compound  space group  system  theory  remark  result  measured
CoCuAuNi2  Pmn21  2 + 2 superlattice  DFT (PBEsol)  -  magnetic moment 0.49 μ_B/atom  -
cubic Ac2CoMnO6  Fm-3m  -  r2SCAN+U  -  E_hull 0.0 meV atom⁻¹; mass density 9.00 g/cm³; E_form (SOC) -2.842 eV per atom  -
orthorhombic zinc germanium nitride  -  Ge antisite on the Zn site (Ge_Zn), Δμ from equilibrium with the host's decomposition products  r2SCAN with HSE06 band edges  -  E_f(q = +2, EF = E_VBM) -2.45 eV; E_f(q = 0, EF = E_VBM) 3.67 eV  -
orthorhombic calcium zirconium oxide  Cmcm  electron transport  r2SCAN+SOC  -  Seebeck coefficient (1e+18 cm⁻³ doping, 600 K) -562 uV/K; Seebeck coefficient (1e+19 cm⁻³ doping, 600 K) -365 uV/K; Seebeck coefficient (1e+20 cm⁻³ doping, 600 K) -180 uV/K; Seebeck coefficient (1e+21 cm⁻³ doping, 600 K) -72 uV/K  -
cubic Ba2RhPdZn6  Fm-3m  -  r2SCAN meta-GGA  -  average volume per atom 23.2 Å3/atom  -
hexagonal Ni3Cu4Ge2  P-62m  -  r2SCAN meta-GGA  -  unscreened Drude ħω_p 4.10 eV; unscreened plasma energy (minimum over polarisation directions) 3.98 eV; energy of the lowest plasmon mode 15.69 eV; LSPR quality factor −ε′/ε″ (λ = 633 nm) 0.41; opaque-surface solar absorptance α_sol 38 %; visible light transmission (VLT) through a 10 nm film 30 %  -
triclinic Ba4Ag2Mn2O2(AsO3)(AsO4)3  P1  -  r2SCAN+U shifted to the HSE06 gap  -  calculated energy difference ΔE (absorption onset minus band gap) 0.25 eV; direct-transition absorption onset at α = 10 × 10⁴ cm⁻¹ 4.72 eV; 589 nm absorption coefficient due to k-conserving transitions 0.00 per μm; ideal solar cell efficiency η (thickness L = 0.5 μm, direct absorption) 4.9 %  -
monoclinic Na3CeCl7  Cm  -  r2SCAN+rVV10  -  average volume per atom 25.5 Å3/atom  -
orthorhombic TaW3  Immm  -  PBEsol+SOC  -  electron-phonon coupling parameter λep 0.17; relative contribution of the three lowest phonon branches to λ 27 %; superconducting transition temperature 0.00 K; Tc^aniso 0.00 K; renormalized Sommerfeld coefficient γ0(1 + λep) 4.3 mJ/(K² mol of formula units); total DOS at the Fermi level (both spins) 0.39 per eV per atom  -
Pb(SCN)2  C2/c  -  r2SCAN+rVV10 shifted to the HSE06 gap  -  direct-transition absorption onset at α = 1 × 10⁴ cm⁻¹ 3.53 eV; calculated energy difference ΔE (absorption onset minus band gap) 0.13 eV; direct-transition absorption onset at α = 10 × 10⁴ cm⁻¹ 3.77 eV; 589 nm absorption coefficient due to k-conserving transitions 0.00 per μm; ideal solar cell efficiency η (thickness L = 0.5 μm, direct absorption) 1.1 %  -
tetragonal LaPtSi  I4_1md  -  HSEsol  without LO-TO splitting  highest optical phonon frequency at Γ 336 cm⁻¹  -
ScTiN  Pnma  (010) surface, 9.4 Å film  r2SCAN meta-GGA  -  specific surface energy 2.11 J/m²  -
orthorhombic K2ReN3  Cmcm  -  r2SCAN meta-GGA  -  per-atom electron population of the occupied K(3p) states 6.0; DOS-weighted average of E − E_VBM over occupied K 3p states -13.24 eV; per-atom electron population of the occupied Re(5d) states 4.3; DOS-weighted average of E − E_VBM over occupied Re 5d states -4.27 eV; per-atom electron population of the occupied N(2p) states 4.1; DOS-weighted average of E − E_VBM over occupied N 2p states -2.30 eV  -
double perovskite calcium magnesium tungstate  -  migration of the Mg interstitial, ion charge: 2, path: the easiest  HSE06 on a learned potential's paths  -  migration barrier 1.00 eV  -
omega-phase zirconium  -  -  r2SCAN meta-GGA  -  dω_max/dP 1.7 cm-1/GPa; mode Grüneisen parameter of the highest-frequency phonon 1.10; minimum Grüneisen coefficient of vibrational modes with wavenumbers of at least 50 cm-1 -0.2; elastic bulk modulus 97 GPa  bulk modulus 104 GPa (ultrasonic interferometry at 6.9-10.9 GPa)
cubic K2TaSnO6  Fm-3m  Sb-for-Sn substitution (Sb_Sn), 1 in every 4 substituted  OFR2  doubtful: it includes the strain energy of another functional's geometry  ΔE_sub -0.96 eV  -
LaFe4Sb12  Im-3  -  r2SCAN meta-GGA  -  ΔEf -0.14 eV per atom  -
rhombohedral TlDyTe2  R-3m  -  r2SCAN+rVV10  -  constant-volume specific heat capacity at 298 K 0.158 kJ/(kg K)  -
amorphous germanium-tellurium-selenium (14 at.% Ge, 38 at.% Te and 48 at.% Se)  -  -  r2SCAN+rVV10  a learned potential made the glass  ρ 4.88 g/cm³  -
Dy3NiAlS7  P63  -  r2SCAN meta-GGA  -  mean atoms-in-molecules (AIM) basin volume for Dy 15.5 Å³; mean atoms-in-molecules (AIM) basin volume for Ni 10.3 Å³; mean atoms-in-molecules (AIM) basin volume for Al 4.9 Å³; mean atoms-in-molecules (AIM) basin volume for S 25.8 Å³  -
tetragonal TiFeAs  P4/nmm  -  r2SCAN meta-GGA  -  antiferromagnetic-to-paramagnetic transition temperature 1340 K; TMF 2140 K; TCW 1890 K; spin wave (SW) bandwidth WSW 955 meV  -
tetragonal MgHgCd2S4  I-42m  -  r2SCAN and r2SCAN+rVV10  -  wavenumber of the highest-lying longitudinal polar phonon 375 cm⁻¹  -
rhombohedral Zr7B3  R-3m  -  r2SCAN meta-GGA  -  ΔEf -0.30 eV per atom  -
monoclinic Y2Ir2Al  C2/c  -  r2SCAN meta-GGA  -  unscreened Drude ħω_p 2.39 eV; unscreened plasma energy (minimum over polarisation directions) 1.70 eV; energy of the lowest plasmon mode 14.23 eV; LSPR quality factor −ε′/ε″ (λ = 633 nm) 0.03; opaque-surface solar absorptance α_sol 46 %; visible light transmission (VLT) through a 10 nm film 31 %  -